Simulation summary

Y2HfO5 in No. 62 / DFT (r2SCAN) / bulk modulus: 131 GPa
Rb2In2(Te4O10)(TeO3)2 in No. 2 / DFT (LDA) / atomic volume: 16.4 Å³ per atom; vs observed: volume = 17.27 Å³/atom (298 K, diffraction)
alpha-quartz SiO2 in P3221, N on O's site next to N on O's site / hybrid DFT (HSE06) (remark: the host may rearrange around N_O–N_O(0); N_O–N_O(0) may not be converged) / E_bind (> 0 is attractive) for N_O× + N_O× -> (N_O-N_O)×: 1.15 eV
La6SiAs2Te3 in No. 12 / r2SCAN+rVV10 / Re εr at 633 nm wavelength: 6.9 / imaginary relative permittivity (2nk) at 633 nm: 4.1
ScB3N4 in No. 38 / MS1 / electron band mass: 0.83 mₑ
La2Zn3Al5 in No. 115 / DFT (r2SCAN) / plasma energy: 3.14 eV / rms electron group velocity at EF: 5.95 ×10⁵ m/s / ρλ: 31.3 ×10⁻¹⁶ Ω m² / lowest plasma frequency ωp: 2.40 eV / ωp,max: 3.46 eV / ρλ along the most favorable axis: 26.8 ×10⁻¹⁶ Ω m²
CeZn3 in No. 62 / DFT (r2SCAN) / shear modulus: 30.0 GPa / modulus of elasticity in tension: 77.5 GPa / Poisson's ratio ν: 0.29 / crystallographic density Dx: 7.24 g/cm3 / hydrostatic bulk modulus: 61.1 GPa / A^U: 0.57
cubic indium arsenide (110) on top of cubic cadmium selenide (110), fit 2 / r2SCAN+rVV10 with dielectric-dependent hybrid r2SCAN band edges (remark: this method missed its lab check) / valence-band offset (InAs minus CdSe): 1.10 eV / conduction-band offset (InAs minus CdSe): -0.37 eV
Co2RuZnC in No. 123 / DFT (r2SCAN) (remark: metallic, and in good metals electrons carry most of the heat) / B/G: 2.22 / longitudinal wave speed cL: 6.27 km/s / speed of sound (transverse waves): 3.33 km/s / mean sound speed: 3.72 km/s / θ_Debye: 494 K / κL,min: 1.4 W/m·K
GdNiAl in No. 189 / DFT (PBEsol) / electron-phonon coupling strength in the minority spin channel: 0.42 / electron–phonon transport coupling constant λtr for minority-spin carriers: 0.42
CaCuIrO5 in P-1 / r2SCAN+U / maximum spin moment within an atomic sphere: 1.01 μ_B
ScZr2Co9 in No. 166 / DFT (r2SCAN) / net magnetic moment μ: 0.96 μB/atom